{"formula": "triclinic C16H26Cl2N2O16", "sg": "#2", "xc": "HSE", "calculated band gap [eV]": 3.89}
{"formula": "La2Ru2GaSi", "sg": "P4mm", "xc": "HSE", "calculated band gap [eV]": 0.00}
{"formula": "Al2W2O7", "sg": "C2/m", "case": "at 10 GPa", "xc": "HSE", "remark": "doubtful", "calculated band gap [eV]": 0.57}
{"formula": "triclinic VTiAgO5", "sg": "#2", "xc": "r²SCAN", "calculated band gap [eV]": 1.55}
{"formula": "trigonal Mn2CaP2", "sg": "#164", "case": "+1.5% [0001] uniaxial strain, lateral dimensions fixed", "xc": "r2SCAN+SOC", "calculated band gap [eV]": 0.00}
{"formula": "Cu2ZnGeS2Te2", "sg": "C2", "xc": "LDA", "remark": "doubtful: the gap is so narrow that the bands may be crossed or inverted", "calculated band gap [eV]": 0.08}
{"formula": "Ni2GaO4", "sg": "Fd-3m", "xc": "r²SCAN", "calculated band gap [eV]": 0.00}
{"formula": "tetragonal CoMnEuP2", "sg": "#119", "xc": "MS-B86bl", "calculated band gap [eV]": 0.00}
{"formula": "rhombohedral PmScB2O6", "sg": "#148", "xc": "HSE", "remark": "4f levels left out", "calculated band gap [eV]": 6.50}
{"formula": "Ca2CuO3", "sg": "Immm", "xc": "MS-B86bl", "calculated band gap [eV]": 0.00, "experiment": "band gap 1.7 eV (electron spectroscopy)"}
{"formula": "tetragonal AlB2As3", "sg": "#119", "xc": "HSE", "calculated band gap [eV]": 1.32}
{"formula": "rhombohedral AlAgCu2Sc4", "sg": "#166", "xc": "r²SCAN", "calculated band gap [eV]": 0.00}